Reported measurements

In the laboratory, C4H2O3N2F2 (P212121, Z = 4, 294 K, diffraction) shows a unit-cell volume of 573.8 Å³.
According to lab measurements, Pt3Zn (L1_2, Pm-3m, Z = 1, stable below about 800 C) has a unit-cell volume of 58.86 Å³.
In the laboratory, WN2 (R-3m, hexagonal axes, Z = 3, diffraction) shows a unit-cell volume of 118.6 Å³.
According to lab measurements, Eu2Sn2O7 (Fd-3m, Z = 8, experimental value quoted from Denisova et al.) has a unit-cell volume of 1152 Å³.
According to lab measurements, Tb (α (hcp), P63/mmc, 2 atoms per cell, 293 K) has a unit-cell volume of 63.93 Å³.
In the laboratory, Ba3MgTa2O9 (hexagonal perovskite, B-site ordered, P-3m1, Z = 1, ceramic, powder XRD) shows a unit-cell volume of 204.8 Å³.
In the laboratory, EuPtSb (Pnma, 12 atoms per cell, powder X-ray diffraction) shows a unit-cell volume of 279.8 Å³.
According to lab measurements, CaMoO4 (scheelite, I41/a, 24 atoms per cell, 298 K, X-ray diffraction) has a unit-cell volume of 312.2 Å³.
In the laboratory, Eu2B5Os3 (C2, Z = 2, diffraction) shows a unit-cell volume of 286.8 Å³.
In the laboratory, Ba3Cr2O8 (rhombohedral R-3m, hexagonal axes, R-3m, hexagonal axes, Z = 3, 300 K, hexagonal setting, powder neutron diffraction) shows a unit-cell volume of 610.6 Å³.
In the laboratory, V2P4PbO14 (P-1, Z = 1, diffraction) shows a unit-cell volume of 259 Å³.
In the laboratory, LaCu3Mn4O12 (CaCu3Mn4O12 type, Im-3, 40 atoms per cell) shows a unit-cell volume of 392.5 Å³.
In the laboratory, PbVO3 (tetragonal, P4mm, Z = 1) shows a unit-cell volume of 67.43 Å³.
According to lab measurements, Pu2SO2 (P-3m1, 5 atoms per cell, diffraction) has a unit-cell volume of 90.67 Å³.
In the laboratory, ErNb6Sn5 (R-3m, hexagonal axes, 72 atoms per cell, 293 K, diffraction) shows a unit-cell volume of 1473 Å³.
According to lab measurements, TlH3C6Cl2O (I41/a, Z = 16, 273 K, diffraction) has a unit-cell volume of 3111 Å³.
In the laboratory, Rb2ZrCl6 (K2PtCl6 type, Fm-3m, Z = 4) shows a unit-cell volume of 1055 Å³.
In the laboratory, Ti2Sn (Ni2In type, P63/mmc, Z = 2) shows a unit-cell volume of 106.9 Å³.
In the laboratory, Ca2In (Pnma, 12 atoms per cell, diffraction) shows a unit-cell volume of 390.4 Å³.
According to lab measurements, LuFe2 (Fd-3m, 24 atoms per cell) has a unit-cell volume of 375.9 Å³.
According to lab measurements, Mn3P4H2Pb2O16 (P21/c, Z = 2, 296 K, diffraction) has a unit-cell volume of 663.9 Å³.
In the laboratory, TiTe (hexagonal, P63/mmc, Z = 2) shows a unit-cell volume of 81.85 Å³.
According to lab measurements, UOs2Si2 (ThCr2Si2 type, I4/mmm, Z = 2) has a unit-cell volume of 164.4 Å³.
According to lab measurements, CeVSb3 (Pbcm, 20 atoms per cell) has a unit-cell volume of 496 Å³.